Simulation summary

According to r2SCAN, monoclinic Li2Cu2F7 (Cc) has a calculated E_g (direct) of 0.10 eV.
According to HSE06, monoclinic FeGe2I6 (C2/m) has a calculated E_g (direct) of 1.83 eV.
At the HSE06 level, K6Tl2Pb7 (P1) shows a calculated E_g (direct) of 0.52 eV.
At the HSE06 level, K2Zn3Te4 (P42/nnm) shows a calculated E_g (direct) of 2.21 eV.
At the r2SCAN+U level, tetragonal Ba2Co3O7 (P-421m) shows a calculated E_g (direct) of 1.06 eV.
According to HSE06, monoclinic LiAuI4 (P21/c) has a calculated E_g (direct) of 1.34 eV.
According to HSE06, SrCuF4 (I4/mcm) has a calculated E_g (direct) of 5.61 eV and a crystallographic density D_x of 4.37 g/cc.
At the HSE06 level, tetragonal Cs2ZnSnSe4 (I-42m) shows a calculated E_g (direct) of 2.69 eV.
According to HSE06, orthorhombic ordered Hf0.5Ti0.5O2 (Pnc2) (NM calculation) has a calculated E_g (direct) of 4.91 eV and a crystallographic density D_x of 7.15 g/cc. Measurements on Hf0.5Ti0.5O2 (Pbcn) find a density of 7.21 g/cm³.
According to HSE06, orthorhombic AgAlSnS4 (Imma) has a calculated E_g (direct) of 1.46 eV.
According to HSE06, cubic RhSbTe (P213) has a calculated E_g (direct) of 1.00 eV.
At the r2SCAN level, PbZnF6 (R-3) shows a calculated E_g (direct) of 2.55 eV.
At the HSE06 level, CaY2Te4 (P-3m1) shows a calculated E_g (direct) of 2.35 eV.
According to r2SCAN, tetragonal Li2FeGaO4 (I-42m) has a calculated E_g (direct) of 2.35 eV.
According to r2SCAN+rVV10, CaCN2 (R-3m) has a calculated E_g (direct) of 4.76 eV.
According to r2SCANh, tetragonal Li2BaS2 (I4/mmm) has a calculated E_g (direct) of 2.98 eV, a crystallographic density D_x of 3.53 g/cc and a decomposition energy ΔE_d (compound minus competing phases) of 26 meV atom⁻¹.
According to HSE06, rhombohedral Cs2K2BeP2 (R-3m) has a calculated E_g (direct) of 1.84 eV.
According to HSE06, CsCl-type TlI (Pm-3m) has a calculated E_g (direct) of 2.67 eV. In experiments on TlI (Cmcm), the band gap is 2.8 eV.
At the HSE06 level, hexagonal Na7Zn3Cl13 (P63) shows a calculated E_g (direct) of 5.66 eV.
At the r2SCAN level, Li2TmCuO4 (C2/m) (remark: 4f levels left out) shows a calculated E_g (direct) of 0.57 eV.
At the HSE06 level, GeS (P1) shows a calculated E_g (direct) of 1.59 eV. As measured, GeS (Pnma) has a smallest direct gap of 1.6 eV (single crystal, room-temperature absorption).
At the HSE06 level, rhombohedral YInO3 (R-3) shows a calculated E_g (direct) of 4.97 eV, a crystallographic density D_x of 6.16 g/cc and a decomposition energy ΔE_d (compound minus competing phases) of 56 meV atom⁻¹.
According to HSE06, tetragonal CsNaWO4 (I-4) has a calculated E_g (direct) of 6.29 eV.
At the HSE06 level, hexagonal KTaS2 (P63/mmc) shows a calculated E_g (direct) of 1.77 eV.